Computed values

TaWC2 (space group P-6m2) / r2SCAN / cell volume per atom 10.9 Å^3/atom
β-SnCsI3 / r2SCAN+rVV10 / electron band mass 0.13 m_0
PdLuGe (space group #186) / MACE-MPA-0 (machine-learned potential) (remark: without LO-TO splitting) / highest phonon wavenumber at q = 0 (without LO–TO splitting) 198 cm^-1
ScBC (space group P63/mmc) / r2SCAN / density 4.20 g/cm^3 / cohesive energy Ec 6.60 eV atom⁻¹ / density of states at the Fermi level 0.12 per eV per atom
BiH3 (space group #221) / LDA / heat of formation 0.30 eV atom⁻¹
PbSnPCl (space group R3m), S substituting for P, 1 in 7 / PBEsol / electronic DOS in a window of about ±0.4 eV centered on the Fermi energy 0.149 states/eV per atom
VKF3 (space group #221), same cell size and shape as KMgF3 / PBEsol / frequency of the lowest Γ-point optical mode (negative values denote imaginary frequencies) 114.4 cm^-1
Ni3Co3Mn2 (space group #115), point defect Zn_Ni (next to 4 Co, 4 Mn and 4 Ni), x_Zn = 16.7% / PBE (remark: doubtful) / c-axis length 6.932 Å
YKS2 (space group #166) / HSE06@PBE / calculated Eg 3.35 eV [experiment: YKS2 (R-3m): band gap = 4.01 eV (doped, band edge in photoluminescence excitation)]
OsTe2 (space group Pnnm) / r2SCAN+rVV10 / heat of formation -0.15 eV atom⁻¹
YPt5P (space group P4/mmm) / PBEsol with the coupling to phonons / electronic heat capacity coefficient γel 4.06 mJ/(mol K²)
TeO3 (space group R-3c) / HSE06 / calculated Eg 2.93 eV [experiment: band gap = 3.1 eV (reanalysis of a published diffuse reflectance spectrum)]
AlCo2Ta (space group #123) / SevenNet-0 (machine-learned potential) / frequency of the lowest Γ-point optical mode (negative values denote imaginary frequencies) 90.34 cm^-1
MnBa3O5 (space group #140) / r2SCAN+U / density 5.83 g/cm^3
HfNbGe2 (space group P4/mmm) / PBE / heat of formation -0.33 eV atom⁻¹
Ca3MgO4 (space group Pm-3m) / PBEsol / G_Hill 85.70 GPa / Young's modulus E in the Hill approximation 208.5 GPa / maximum zone-centre vibrational frequency of the computational cell 425.7 cm^-1 / Hill-averaged Poisson ratio 0.216 / polycrystalline longitudinal sound velocity 8.351 km/s / transverse acoustic velocity vT in polycrystalline form 5.023 km/s